DFT results

rock-salt cadmium oxide by DFT-PBEsol -> lattice constant a 4.707 Å, mass per unit volume 8.178 g/cm^3, mean NN distance 2.354 Å, mean bond length at the Cd site for 6-fold coordination 2.354 Å [measured: a = 4.695 Å (298 K), density = 8150 kg/m³ (cubic, 298 K)]
macedonite (lead titanate) by DFT-PBEsol -> lattice constant a 3.864 Å, mass per unit volume 7.939 g/cm^3, mean NN distance 1.992 Å [measured: a = 3.901, c = 4.15 Å (300 K, synchrotron powder XRD), density = 7.96 g/cm³]